First-principles data

Crystal  Symmetry  Case  Method  Remark  Result  experiment
Cu2ZnIn2S5  Cm  -  GW (G0W0 from r2SCAN)  -  quasiparticle renormalization factor Z at the VBM 0.68; quasiparticle renormalization factor Z at the CBM 0.76  -
monoclinic cobalt manganese chromium oxide (Co2Mn3Cr3O16)  Cm, no. 8  -  r2SCAN+U  -  logarithmic volume derivative of the magnetic moment 0.62  -
orthorhombic TiOCl  Pmmn, no. 59  -  DFT-r2SCAN  -  length of lattice vector b 3.768 Å; c-axis length 8.305 Å  a = 3.38, b = 3.79, c = 8.03 Å (diffraction, on the paper's own axes)
Ga5As3Se3  Pmm2  As on Se's site, site 2h at 0.5 0.35 0.28  r2SCAN+rVV10 with HSE06 band edges  further charges may be stable  0–0 transition energy for electron capture starting from charge state 0 1.08 eV; Franck–Condon relaxation energy on electron trapping by the 0 charge state 0.38 eV; average vibrational quantum for electron capture by a centre of charge 0 20 meV; lower-bound Huang-Rhys factor for capture of an electron by the defect with charge 0 19.0; configuration-coordinate crossing-point barrier for electron capture by the 0 charge state 0.32 eV; emission peak energy for radiative electron capture in charge state 0 0.70 eV  -
monoclinic Dy2OS2  P21/c, no. 14  T = 600 K  DFT-r2SCAN  -  lattice thermal conductivity along the a axis within a single 100 nm grain 1.4 W/(m K); lattice thermal conductivity along the b axis within a single 100 nm grain 1.8 W/(m K); lattice contribution to the thermal conductivity along c within one grain of size 100 nm 1.6 W/(m K)  -
AgCoPO4  I-4  -  r2SCAN+U  -  shortest P–O bond length 1.54 Å; shortest Co–O bond length 1.97 Å; shortest Ag–O bond length 2.38 Å  -
rhombohedral lanthanum yttrium bismuth telluride (LaYBiTe)  R3m, no. 160  -  r2SCAN+rVV10  -  rigidity modulus 32.8 GPa; E 83.1 GPa; Poisson's ratio ν 0.27; mass density 7.21 g/cm3; bulk modulus 60.0 GPa; universal elastic anisotropy (AU) 2.2  -
orthorhombic lanthanum aluminum oxide (La2Al4O9)  Pbam, no. 55  -  DFT-r2SCAN  -  mass density 4.84 g/cm3; energy relative to competing phases 115 meV atom⁻¹; crystal binding energy relative to isolated atoms 6.59 eV per atom  -
orthorhombic SrPd2In intermetallic  Pmma, no. 51  -  DFT-r2SCAN  -  spectral width of the hyperbolic regime 0.00 eV; mean ε2 over 800–2500 nm (interband only, no Drude term) 29  -
cubic barium indium oxide (Ba3InO)  Pm-3m, no. 221  (100) surface, a half-occupied layer of Ba2O termination above BaIn  r2SCAN+rVV10  -  WF 2.1 eV  -
AlClBrI  P21/m  -  rVV10  without LO-TO splitting  highest phonon wavenumber at q = 0 (without LO–TO splitting) 516 cm^-1  -
Sr3TaAs4  Pnma  -  DFT-HSE06  -  computed fundamental gap including spin–orbit effects 0.00 eV  -